Compound & Symmetry & System & experiment & Method & Remark & Result \\
\hline
nowackiite (Zn$_{3}$Cu$_{6}$As$_{4}$S$_{12}$) & - & (11-20) facet, CuS-terminated, with CuS and S beneath, from the bulk band edges & - & DFT (r2SCAN) & - & E$_{vac}$ − E$_{VBM}$ 5.17 eV \\
Mg$_{6}$LiB$_{2}$ & P-6m2, No. 187 & - & - & DFT (PBEsol) & - & net magnetization 0.00 μB/atom \\
RhCuRbCl$_{6}$ & C2, No. 5 & - & - & r2SCAN+rVV10 & - & electron effective mass along an axis tilted 9 degrees from [101] 13 m0; electron effective mass along the b axis 15 m0 \\
Au$_{5}$Sr$_{7}$ & C2/m, No. 12 & - & - & DFT (r2SCAN) & - & electron occupation of the 5d subshell per gold atom 9.9; E$_{F}$-referenced center of mass of the occupied Au 5d partial DOS -4.70 eV \\
ZnCo$_{3}$Cr$_{2}$ & P4/mmm, No. 123 & - & - & r2SCAN with spin–orbit coupling & - & spin-only saturation magnetization μ₀M_s 1.02 T \\
AlB2-type HfB$_{2}$ & - & - & shear modulus = 223 GPa (ceramic), Young's modulus = 480 GPa (hexagonal), Poisson's ratio = 0.12 (polycrystal) & r2SCAN+D4 & - & modulus of elasticity in shear (isotropic) 258 GPa; isotropic modulus of elasticity E 582 GPa; ν (polycrystalline) 0.128; elastic stiffness c11 631 GPa; elastic stiffness c12 64.5 GPa; elastic stiffness c13 125 GPa \\
TlSbP$_{2}$S$_{6}$ & P2$_{1}$, No. 4 & Sb monovacancy, in the growth that favours it most & - & r2SCAN+rVV10 with HSE06 band edges & - & defect formation energy E^f for a mid-gap Fermi level 0.41 eV \\
Mo$_{3}$TiN$_{4}$ & P2/m, No. 10 & +4.5% biaxial strain in the (001) plane, other dimensions held & - & DFT (r2SCAN) & - & ⟨d$_{NN}$⟩ 2.207 angstrom; d$_{min}$(Ti–first shell) 2.192 angstrom; largest Ti–ligand distance in the first coordination shell 2.207 angstrom \\
Pb$_{2}$NiPtO$_{6}$ & R3, No. 146 & - & - & hybrid DFT (HSE06) & doubtful: it includes the strain energy of another functional's geometry & heat of formation -0.85 eV per atom \\
Hf$_{3}$S$_{4}$Te$_{2}$ & C2/m, No. 12 & +2% biaxial strain in the (100) plane & - & HSE06+D3(BJ) & - & calculated electronic band gap 0.00 eV \\
rhombohedral FeBiO$_{3}$ & R3c, No. 161 & - & bulk modulus = 100 GPa (powder, synchrotron XRD in a diamond anvil cell at room temperature) & DFT (r2SCAN) & - & compression modulus 109 GPa \\
AlGa$_{2}$NAs$_{2}$ & I-4m2, No. 119 & at 5 GPa & - & DFT (PBEsol) & - & lowest optical-branch frequency at the BZ center (negative for an imaginary mode) 60.79 cm⁻¹ \\